{"compound": "MgZn2S3", "space_group": "P3m1, trigonal", "method": "r2SCAN+D3(BJ)", "electron effective mass m* [m₀]": 0.22}
{"compound": "ScTaO4", "space_group": "I-4m2, tetragonal", "method": "SevenNet-l3i5+D3(BJ) (machine-learned potential)", "second-order elastic constant C44 [GPa]": 26.94, "Poisson's ratio (Hill)": 0.373, "longitudinal acoustic velocity (polycrystalline average) [km/s]": 6.357, "polycrystalline transverse sound velocity [km/s]": 2.859, "Debye temperature ΘD from the average sound velocity [K]": 404.9}
{"compound": "KCO2(NO3)", "space_group": "P1, triclinic", "method": "DFT-r2SCAN", "V/N [Å³/atom]": 16.2}
{"compound": "ordered FeSe1.5S0.5", "space_group": "P2_1, monoclinic", "method": "DFT-r2SCAN", "V/N [Å³/atom]": 15.3}
{"compound": "Bi8Se9", "space_group": "R-3m, rhombohedral", "method": "r2SCAN+rVV10", "density [g/cc]": 7.82, "formation energy with respect to competing phases [meV atom⁻¹]": 4, "atomisation energy per atom [eV atom⁻¹]": 3.01, "density of states at the Fermi energy [per eV per atom]": 0.04}
{"compound": "PbHgF4", "space_group": "I41/amd", "method": "DFT-r2SCAN", "electronic contribution to the dielectric constant": 3.40}
{"compound": "In", "space_group": "Cmce", "method": "DFT-r2SCAN", "lowest optical phonon frequency at Γ (imaginary shown as negative) [cm⁻¹]": 45.58, "electron-phonon coupling parameter": 0.379, "electronic mean free path at T = 300 K [nm]": 14.08, "measured": "In (fct, I4/mmm): electron–phonon coupling constant = 0.834 (tunnelling spectroscopy)"}
{"compound": "Tl(IO3)3", "space_group": "R-3", "method": "r2SCAN+rVV10", "V/N [Å³/atom]": 15.2}
{"compound": "Sc2GaN3", "space_group": "I4/mmm, tetragonal", "method": "mBJ", "computed minimum vertical band gap [eV]": 1.497}
{"compound": "YbNi2B2C", "space_group": "I4/mmm, tetragonal", "method": "DFT-r2SCAN", "V/N [Å³/atom]": 10.6}
{"compound": "LaPdAl", "space_group": "P-62m, hexagonal", "method": "DFT-r2SCAN", "V/N [Å³/atom]": 22.0}
{"compound": "LiNbRhIn", "space_group": "F-43m", "method": "DFT-r2SCAN", "static εr": 39.0}
{"compound": "CaMgCd", "space_group": "Pnma, orthorhombic", "method": "r2SCAN, for the best-conducting or the mean polarisation", "energy of the first plasmon for the polarisation of highest conductivity or averaged over polarisations [eV]": 8.93}
{"compound": "BaSmO(BO3)", "space_group": "P-6m2, hexagonal", "method": "DFT-PBEsol", "density [g/cc]": 5.90}
{"compound": "LaNi2B2C", "space_group": "I4/mmm", "method": "BLYP", "V/N [Å³/atom]": 12.3}
{"compound": "ordered ZnS0.5Se0.5", "space_group": "P3m1, trigonal", "method": "DFT-PBEsol", "static εr": 9.5}
{"compound": "La2AlVO6", "space_group": "P2_1/c, monoclinic", "system": "double counting: following, kelvin: 1200", "method": "PBEsol+DMFT at 1200 K, paramagnetic", "band gap of the paramagnetic state from DMFT [eV]": 0.4, "largest screened local moment along one axis from paramagnetic DMFT [μ_B]": 1.9, "maximum DMFT instantaneous local moment √⟨m_z²⟩ [μ_B]": 2.11}
{"compound": "BaSrRu2O6", "space_group": "P6_3/mmc, hexagonal", "method": "DFT-r2SCAN", "V/N [Å³/atom]": 13.2}
{"compound": "CaIn4Pb4", "space_group": "I4/mmm, tetragonal", "method": "DFT-r2SCAN", "density [g/cc]": 8.45, "atomisation energy per atom [eV atom⁻¹]": 2.67, "density of states at the Fermi energy [per eV per atom]": 0.475}
{"compound": "ordered Ge0.125Si0.875", "space_group": "I-42m, tetragonal", "method": "GFN1-xTB (tight binding)", "V/N [Å³/atom]": 22.3}
{"compound": "LuWN3", "space_group": "Pna21", "method": "G0W0@r2SCAN (with r2SCAN's spin-orbit coupling added)", "computed minimum direct band gap (G0W0+SOC) [eV]": 2.16, "computed G0W0+SOC direct–fundamental gap difference [eV]": 0.14}
{"compound": "Sr3Hg2", "space_group": "P4/mbm, tetragonal", "method": "r2SCAN+rVV10", "highest Drude plasma frequency along any direction [eV]": 3.37, "difference between the maximum and minimum plasma frequencies [eV]": 0.73}
{"compound": "ordered GaTe0.5Se0.5", "space_group": "P3m1, trigonal", "system": "2D sheet, 2L", "method": "HSE06@PBE", "computed minimum vertical band gap [eV]": 1.640, "measured": "GaTe0.5Se0.5 (alloy, monoclinic, C2/m): band gap = 1.8 eV (nanostructure, photoluminescence)"}
{"compound": "SrCd(CO3)2", "space_group": "R-3, rhombohedral", "method": "DFT-r2SCAN", "magnetization M [Bohr magnetons per atom]": 0.00}